DFT results

| formula | symmetry | case | functional | remark | result | experimental value |
|---|---|---|---|---|---|---|
| K2CrO4 | Pnma | - | r²SCAN | - | ΔHf -2.15 eV atom⁻¹ | formation enthalpy = -333.4 kcal/mol (291 K) |
| BaMg₂As₂ | P3̄m1 | lattice parameters set to BaMg₂Sb₂ values | mBJ | - | hole effective mass mh* harmonically averaged over directions 0.345 m_e | - |
| CoPd₃ | Pm3̄m | - | r²SCAN | - | volumetric mass density 11.03 g/cc; E_coh 4.25 eV atom⁻¹; N(EF) 0.844 per eV per atom | - |
| ScCo2Si2 | I4/mmm | - | PET-OMAD-S (machine-learned potential) | without LO-TO splitting | highest-frequency Γ mode without LO–TO splitting 493 cm^-1 | - |
| mercury gallium selenide | I4̄2m | - | HSEsol | - | ΔHf -0.61 eV atom⁻¹ | - |
| fluorite-type mercuric fluoride | - | - | r2SCAN+rVV10 | - | magnetization M 0.00 Bohr magnetons per atom | - |
| TaNb₃ | Fm3̄m | - | r²SCAN | - | atomic volume 18.0 A^3/atom | - |
| CuAu-ordered Ga₂AsP | - | - | GGA-PBEsol | - | electron effective mass m* 0.07 m_e | - |
| NiPd | I4₁/amd | - | GGA-PBE | - | magnetization M 0.54 Bohr magnetons per atom | - |
| cubic zinc sulfide | - | - | HSE | - | computed electronic band gap 3.48 eV | band gap = 3.7 eV (295 K, optical transmission) |
| TiTaMo₂ | Fm3̄m | - | PET-MAD-S 1.6 (machine-learned potential) | - | lowest zone-centre optic mode frequency (negative when imaginary) 177.3 cm^-1 | - |
| calcium thiogallate | I4̄ | - | HSE | - | computed minimum vertical gap between the valence and conduction bands 4.14 eV | CaGa2S4 (orthorhombic, Fddd): band gap = 4.2 eV |
| KNaCrN₂ | P1̄ | - | r²SCAN | - | largest local moment 1.19 Bohr magnetons; magnetisation μ0M 0.00 T; lowest energy among non-FM spin configurations, referenced to FM -137 meV per magnetic atom | - |
| ThRh3 | Pm-3m | - | r²SCAN | - | electrical resistivity at 300 K 12.6 μΩ·cm | resistivity = 33.1 μΩ cm (AuCu3 type, polycrystal, 300 K, residual resistivity subtracted; about 2% off stoichiometry, Rh-poor) |
| Ba₂GaSi₃ | P3m1 | - | r²SCAN | - | atomic volume 26.0 A^3/atom | - |
| RhBe₅ | F4̄3m | - | linear response in r2SCAN | - | electron-phonon coupling constant 0.46 | - |